When δ-LiAlO2 is calculated with r²SCAN, the computed band gap is 7.20 eV.
When Nb4AlC3 (P63/mmc) is measured, the band gap is 0 eV (Ti4AlN3 type, metallic, no gap). We ran r²SCAN on Nb4AlC3 MAX phase and found that its computed band gap is 0.00 eV.
We ran HSE on hexagonal AuZn5 (P-62m) (-1.5% biaxial strain in the (0001) plane, other dimensions held) and found that its computed band gap is 0.00 eV.
When tetragonal CsGeBr3 (P4/mmm) is calculated with HSE, the computed band gap is 1.17 eV.
When Li2MgHgI6 (R3) is calculated with HSE, the computed band gap is 2.73 eV.
We ran r²SCAN on tetragonal ZrMn4P2 (P42/mnm) and found that its computed band gap is 0.00 eV.
We ran HSE on monoclinic Sr2MnN2 (C2/m) and found that its computed band gap is 0.99 eV.
When triclinic C38H34Br2P2Pd (P-1) is calculated with HSE, the computed band gap is 3.40 eV.
We ran r2SCAN+SOC on tetragonal CaMgIn(100) surface (P4/nmm) (8.9 Å film) and found that its computed band gap is 0.00 eV.
As measured, GaAlO3 (alloy, R-3c) has a band gap of 6.45 eV (film, XPS energy-loss onset). When rhombohedral GaAlO3 (R32) is calculated with DFT-LDA, the computed band gap is 4.13 eV.
We ran DFT-LDA on Ga2TaAsO8 (Cmmm) (-3.6% biaxial strain in the (010) plane, other dimensions held) and found that its computed band gap is 1.53 eV.
We ran r2SCAN+rVV10 on monoclinic K16Si7CSe8S16 (Cm) and found that its computed band gap is 2.23 eV.
We ran HSE on monoclinic Li2MgVO4 (P2/m) and found that its computed band gap is 3.05 eV.
When monoclinic AuSbSe (C2/c) is calculated with HSE, the computed band gap is 0.41 eV.
We ran HSE on K3LaSm2S6 (C2/m) (remark: 4f levels left out) and found that its computed band gap is 3.27 eV.
When tetragonal SrCuCl4 (I4/mcm) is calculated with PBEsol+DMFT (remark: not the ground state; doubtful: the run may have ended in a false, metastable or unconverged electronic or spin state), the computed band gap is 3.04 eV.
When AlB3N3P (Amm2) is calculated with HSEsol, the computed band gap is 0.00 eV.
When GaAl2N3 (alloy, P63mc) is measured, the band gap is 4.87 eV (film, optical transmittance and reflectance). We ran GW (G0W0 from r2SCAN) on monoclinic GaAl2N3 (Cc) and found that its computed band gap is 5.20 eV.
When hexagonal Re3Pt9B4 (P-62m) is calculated with r²SCAN, the computed band gap is 0.00 eV.
When monoclinic InAl2NAsP (Pc) (2 + 2 superlattice) is calculated with HSE12s, the computed band gap is 0.37 eV.
When Co5Ge3 (Cmmm) (+2.4% biaxial strain in the (010) plane) is calculated with GAM, the computed band gap is 0.00 eV.
We ran r²SCAN on orthorhombic Ti3Nb2Ru3 (Cmmm) (+1.5% shear strain between [010] and [100]) and found that its computed band gap is 0.00 eV.
When monoclinic Sr6CrRu2O12 (C2/m) is calculated with r2SCAN+U, the computed band gap is 0.00 eV.
We ran HSE on natrochalcite-type NaNi2H3S2O10 and found that its computed band gap is 5.10 eV.
We ran HSE on orthorhombic CaBiTaO5 (Pbca) and found that its computed band gap is 4.37 eV.
Experiment gives unstrained TaV2 (C-15, Fd-3m) a band gap of 0 eV (a metal, no gap). We ran GGA-PBEsol on C15 TaV2 (Fd-3m) (+0.8% biaxial strain in the (111) plane) and found that its computed band gap is 0.00 eV.
We ran HSE on cubic Nb4Rh4Sn3Sb (P-43m) and found that its computed band gap is 0.00 eV.
We ran r2SCANh on cubic Mg32Si15Bi (Im-3m) and found that its computed band gap is 0.00 eV.
We ran HSE on tetragonal NbZr4TiN6 (P4mm) and found that its computed band gap is 0.00 eV.
When Ho2Si2O7 (P-1) is calculated with HSE (remark: 4f levels left out), the computed band gap is 6.48 eV.
We ran evGW0@PBEsol on CuNO3 (R-3c) and found that its computed band gap is 1.84 eV.
We ran r²SCAN on monoclinic Zr5S2(001) surface (C2/c) (6.4 Å film) and found that its computed band gap is 0.00 eV.